At the HSE06 level, O on N's site next to S on N's site in wurtzite AlN (P63mc) (remark: at or just beyond a band edge in HSE06) shows a charge-state transition level (−/0) referenced to the VBM of 5.76 eV and a charge-state transition level (−/0) under the CBM of -0.16 eV.
At the r2SCAN level, CoWP2 (#194) shows a V_zz(W) of -15.0 ×10²¹ V/m², an electric field gradient asymmetry η at the tungsten nucleus of 0.00, a V_zz(Co) of 0.02 ×10²¹ V/m², a V_zz(P) of 1.19 ×10²¹ V/m² and an electric field gradient asymmetry η at the phosphorus nucleus of 0.00.
At the r2SCAN level, Al2BiLaO6 (#44) (at 300 K) shows a lattice contribution to the thermal conductivity of 4.3 W/(m·K), a lattice thermal conductivity without isotope scattering of 4.3 W/(m·K), a lattice contribution to the thermal conductivity with 100 nm grains of 3.5 W/(m·K), a thermal diffusivity due to phonons of 1.5 mm²/s, a volumetric heat capacity at constant volume of 2.85 MJ/(m³ K) and a C_v-weighted anharmonic phonon linewidth as % of frequency of 3.6.
According to r2SCAN, AlRhCrTi (#216) has a m(Al) of -0.03 μ_B.
According to r2SCAN, SnGaLuBa2O3(102) (#129) has an E_vac − E_F of 2.25 eV.
At the r2SCAN+rVV10 level, Ba2GaBiP (P21/m) shows a Ga–P nearest-neighbor distance of 2.27 Å, a Ga–Bi nearest-neighbor distance of 2.79 Å and a Ba–P nearest-neighbor distance of 3.06 Å.
According to r2SCAN+rVV10, CdKGeAs2(110) (#2) (Cd termination above As) has a specific surface energy of 0.44 J/m^2.
According to r2SCAN shifted to the HSE06 gap, SiO2 (I-4) has a static refractive index n(0) of 1.43, an electronic dielectric constant of 2.04, a real part of the complex refractive index at 589 nm of 1.44, a Δn (long-wavelength limit) of 0.003, a birefringence Δn at 589 nm of 0.003 and a reciprocal dispersive power of 89. Experimentally, SiO2 (phase not stated) has an electronic permittivity of 2.3 (square of refractive index) and a size of the birefringence of 0.009. Experimentally, SiO2 (quartz) has a refractive index of 1.544 (white light).
At the r2SCAN level, Al2InIr2NiTi3 (#38) shows an imaginary part of the interband dielectric function at 3 eV of 19 and an imaginary part of the interband dielectric function at 5 eV of 10.
According to r2SCAN+rVV10, CsSb4O6Cl (#191) has a m_e* of 0.94 m₀.
At the r2SCAN level, Ga2PtNiLa (#129) shows a volume-specific absorption cross-section σ_abs/V of a small sphere in H₂O (400–700 nm) of 20 μm²/μm³ and a volume-specific absorption cross-section σ_abs/V of a small sphere in H₂O (700–1350 nm) of 5.8 μm²/μm³.
At the r2SCAN level, SrMgIn2 (Pnma) shows a Bader partial charge averaged over Sr sites of 1.30 e, a Bader partial charge averaged over Mg sites of 1.25 e and a Bader partial charge averaged over In sites of -1.27 e.
At the r2SCAN level, BiP7(110) (#198) shows a specific surface energy of 0.22 J/m^2.
According to PBEsol, alpha-Fe2O3 (R-3c) (at 10 GPa) has an average volume per atom of 8.2 Å3/atom. Experiment gives Fe2O3 (R-3c) at ambient pressure a volume of 10.04 Å³/atom (diffraction).
According to r2SCAN+rVV10, RaSrBiI (R3m) has a conduction-band effective mass parallel to the ab plane of 0.42 m₀ and an electron effective mass along c of 0.39 m₀.
At the r2SCAN level, GaCu2Pt5 (#55) shows a Fermi-level DOS projected onto Pt 5d orbitals (per eV per Pt atom) of 0.59, a Fermi-level DOS projected onto Cu 3d orbitals (per eV per Cu atom) of 0.30, a Fermi-level DOS projected onto Ga 4s orbitals (per eV per Ga atom) of 0.068 and a Fermi-level DOS projected onto Ga 4p orbitals (per eV per Ga atom) of 0.27.
According to r2SCAN, InAg2BaGe (#44) has a K_0 of 54 GPa.
At the PBEsol level, In4S2Te3Se (P1) (-1% biaxial strain in the (010) plane) shows a min. optical phonon freq. at Γ (imag. as negative) of 30.55 cm⁻¹.
At the r2SCAN level, the (10-11) surface of Ta2Co9Si (P-3m1) shows a specific surface energy of 2.50 J/m^2.
At the r2SCAN level, Sn8AuCu (#21) shows a heat of formation of 0.08 eV per atom.
At the r2SCAN+U level, CH3CeO7S (P41) shows a number of electrons in occupied 5d states per Ce atom of 1.0, an occupied Ce 5d band center relative to the valence band maximum of -5.96 eV, a number of electrons in occupied 4f states per Ce atom of 1.1, an occupied Ce 4f band center relative to the valence band maximum of -0.18 eV, a number of electrons in occupied 1s states per H atom of 0.5 and an occupied H 1s band center relative to the valence band maximum of -8.20 eV.
According to optB88-vdW, Zn2PtBaGe (#107) has an average DOS within approximately ±0.2 eV of the Fermi level of 0.430 states/eV per atom.
According to r2SCAN, ZrHf2CaN4 (#74) has a spectral reflectance R(λ) at 450 nm of 7 %, a spectral reflectance R(λ) at 550 nm of 51 %, a spectral reflectance R(λ) at 633 nm of 70 % and a spectral reflectance R(λ) at 650 nm of 70 %.
At the r2SCAN level, ZnAuRhTa (#99) shows a DOS(E_F) (with SOC) of 0.41 per eV per atom.
According to r2SCAN+rVV10, ZrPtGe(001) (Pnma) on top of titanium dioxide (110) (P42/mnm) (remark: this method failed a lab check: work of separation) has a separation work of 1.55 J/m^2.
According to HSE06, CrHPO3·2H2O (P212121) has a calculated smallest direct band-gap energy E_g,dir of 4.51 eV.
At the r2SCAN level, NiMo8Zr18Si (#187) shows a rigidity modulus of 41 GPa and a modulus of elasticity of 112 GPa.
At the HSE06 with spin–orbit coupling level, p-type carriers in Ga2Cu2TeSe3 (#5) shows a max. power factor/τ (T = 300 K) of 7.2 ×10¹⁰ W/(m K² s), a max. power factor/τ (T = 600 K) of 27 ×10¹⁰ W/(m K² s) and a max. power factor/τ (T = 900 K) of 52 ×10¹⁰ W/(m K² s).
According to r2SCAN, Hf6C (#162) has an optical dielectric constant (real part, 633 nm) of 5.6 and an imaginary part of the dielectric constant at a wavelength of 633 nm of 20.
At the HSE06 level, YSiGe (#191) (2 + 2 superlattice) shows an average DOS within approximately ±0.4 eV of the Fermi level of 0.442 states/eV per atom.
According to r2SCAN with spin–orbit coupling, p-type carriers in Mg3Si2O9H4 (#157) has a max. power factor/τ (T = 300 K) of 17 ×10¹⁰ W/(m K² s), a max. power factor/τ (T = 600 K) of 30 ×10¹⁰ W/(m K² s) and a max. power factor/τ (T = 900 K) of 37 ×10¹⁰ W/(m K² s).
According to r2SCAN+U+rVV10, MnHg3O2F6 (#164) has a heat of formation of -1.70 eV per atom.